DFT results

Tl3AgBe2F8 (P-3m1); r²SCAN; mean Bader basin volume (Tl): 26.9 Å³; mean Bader basin volume (Ag): 18.2 Å³; mean Bader basin volume (Be): 1.3 Å³; mean Bader basin volume (F): 14.4 Å³
BaSb2Se4 (P21/c), Se vacancy, site 4e at 0.23 0.16 0.57; r²SCAN+rVV10 with HSE06 band edges (remark: further charges may be stable); zero phonon line (electron capture at charge +1): 0.99 eV; relaxation energy (electron capture at charge +1): 0.47 eV; mean phonon energy (electron capture at charge +1): 12 meV; lower bound on the Huang Rhys factor (electron capture at charge +1): 39.7; classical barrier to nonradiative capture (electron capture at charge +1): 0.14 eV; emission peak if radiative (electron capture at charge +1): 0.52 eV
a-La₀.₅₆Ba₀.₄₄O₁.₂₈; r²SCAN (remark: a learned potential made the glass); static dielectric constant: 22.146
ZrPtSSe3 (Pm), sheet, 1 layer; MS1 (remark: doubtful: it includes the strain energy of another functional's geometry); formation energy: -0.86 eV/atom
LaMnCuC (P4/nmm); r²SCAN (remark: The state that began with all its spins parallel has moments of quite other sizes, and lies 27 meV per spin above this order in r2SCAN, which is far less than in the model. So its spins don't follow the model, and none of these values can be relied on); mean spins with what they induce (Mn): 2.55 μB
Sc2CoPdGa4 (Amm2); r²SCAN; log moment slope with log volume: 3.90; hydrostatic bulk modulus: 113 GPa
CuAuSe₃ (Pnma); r²SCAN; electrons per atom (filled shells, Cu 3d): 9.7; band centre from the Fermi level (filled shells, Cu 3d): -2.31 eV; electrons per atom (filled shells, Au 5d): 9.3; band centre from the Fermi level (filled shells, Au 5d): -4.57 eV; electrons per atom (filled shells, Se 4p): 4.4; band centre from the Fermi level (filled shells, Se 4p): -3.45 eV
F-43m SiGe(110) on Fm-3m ThO2(110); r²SCAN+rVV10; work of separation: 1.78 J/m²; shortest distance across: 1.73 Å; interface dipole: 3.53 eV
La₁₁V₄O₂₆ (P1̄); r²SCAN; formation energy: -3.46 eV/atom
1T-PtS₂; r²SCAN+rVV10; mean on site force constant (Pt): 348 N/m; mean on site force constant (S): 183 N/m
a-Ti₀.₆₇Si₀.₃₃O₂; r²SCAN+rVV10 (remark: a learned potential made the glass); density: 3.297 g/cm³; Young's modulus: 86.689 GPa; mean coordination of the cations: 4.850; mean bond length: 1.828 Å; formation energy: -3.157 eV/atom
MgAuIn (P6̄2m); r²SCAN; colour CIELAB (L*): 85; colour CIELAB (a*): 0.00; colour CIELAB (b*): -4; colour CIELAB (C*): 4
Hf₃CoBi (P2₁/m); r²SCAN; permittivity at 633 nm (ε1): 4.9; permittivity at 633 nm (ε2): 20
L12 CrPt3 (Pm-3m), +1.5% biaxial strain in the (110) plane; r²SCAN; volume: 15.1 Å³/atom [lab value: unstrained CrPt3 (Pm-3m): volume 14.52 Å³/atom (diffraction)]
CsCdCrCl₆ (P312); HSE06; theoretical band gap: 4.20 eV
LaCu₂Ge₂ (I4/mmm); r²SCAN; superconducting temperature at other mu star (0.10): 0.16 K; superconducting temperature at other mu star (0.16): 0.00 K